Calculated properties

[r2SCAN] Mn3GaH in P4mm: total magnetic moment per atom = 0.00 μB per atom
[PBEsol] cristobalite-type BAsO4 in I-4, at 3 GPa: bulk elastic modulus = 62 GPa; vs expt.: BAsO4 (I-4): bulk modulus = 49 GPa (powder, high-pressure X-ray diffraction)
[PBE] GdNaO2 in No. 166: bulk elastic modulus = 77 GPa
[PBE+D3(BJ)] 2H-S2Sn in No. 164, +2% equibiaxial strain in (0001): m_h* (harmonic average over directions) = 0.415 m0, G_H = 22.14 GPa, Hill-averaged Young's modulus = 54.13 GPa, C11 = 111.2 GPa, C12 = 28.16 GPa
[r2SCAN+rVV10] zinc-blende BP in F-43m: total magnetic moment per atom = 0.00 μB per atom
[r2SCAN] AuGaZr in No. 216: ΔH_f = -0.65 eV/atom
[PBEsol] coloradoite (HgTe): unit cell dimension a = 6.518 angstrom, crystal density = 7.873 g/cm^3, mean nearest-neighbor separation = 2.822 angstrom, average distance from Te to its 4 nearest neighbors = 2.822 angstrom; vs expt.: a = 6.462 Å, density = 8.12 g/cm³ (zincblende, calculated from unit cell)
[PBE] hcp Re in P63/mmc, at 6 GPa: lowest zone-centre optic mode frequency (negative when imaginary) = 99.03 1/cm
[HSE06] BiNaO8W2 in No. 13: calculated band gap = 3.95 eV; vs expt.: BiNaO8W2 (alloy, I41/a): band gap = 3.47 eV (optical absorption)
[PBEsol] fluorite-type AuGa2, cell parameters taken from AuAl2: electrical resistivity at 300 K = 8.8 micro-ohm cm; vs expt.: unstrained AuGa2 (Fm-3m): resistivity = 13 μΩ cm (295 K, quoted from Jan et al.)
[PBEsol] ordered GaP0.5Sb0.5 in No. 166: electrical resistivity at 300 K = 22.7 micro-ohm cm
[r2SCAN] Co2FeSi in No. 225: orientationally averaged coefficient of linear thermal expansion α_L at 300 K from fully quasiharmonic r²SCAN calculations = 8.4 ppm/°C, proportion of the positive part of the thermal expansion coefficient α at 300 K cancelled by phonons with Grüneisen parameter γ < 0, from the r2SCAN functional = 0.0 %
[r2SCAN] LuMg3 in No. 217: total magnetic moment per atom = 0.00 μB per atom
[r2SCAN+U] F6MnTc in No. 148: ΔH_f = -2.69 eV/atom
[r2SCAN+rVV10] AlF6LiRb2 in No. 186: total magnetic moment per atom = 0.00 μB per atom
[r2SCAN+D4] As2O11Te3 in No. 2: cell volume per atom = 14.7 Å³/atom
[PBEsol] ordered In0.5Sc0.5N in No. 160: bulk elastic modulus = 142 GPa
[r2SCAN+rVV10] HgIn2S3Se in No. 166: crystal density = 6.01 g/cm^3, energy relative to competing phases = 7 meV per atom, cohesive energy = 3.19 eV/atom
[r2SCAN+U] BaCoSi2O6 in Fdd2: crystal density = 3.62 g/cm^3, energy relative to competing phases = 150 meV per atom
[PBE] GaIn2 in Fm-3m (remark: doubtful): average v_F = 10.62 10⁵ m/s
[EAM (force field)] TaTiW2 in No. 99: lowest zone-centre optic mode frequency (negative when imaginary) = 117.4 1/cm
[PET-OMAD-S (machine-learned potential)] CuIr in No. 123: cell volume per atom = 12.9 Å³/atom
[r2SCAN+U] CrFeO7V in No. 2: largest atom-resolved magnetic moment = 3.98 μB, magnetization = 0.00 T, energy by which FM order is favored over the best competing order = -5 meV per magnetic atom
[PBEsol+D3(BJ)] Na5Li3Te4 in P-43m: bulk elastic modulus = 25 GPa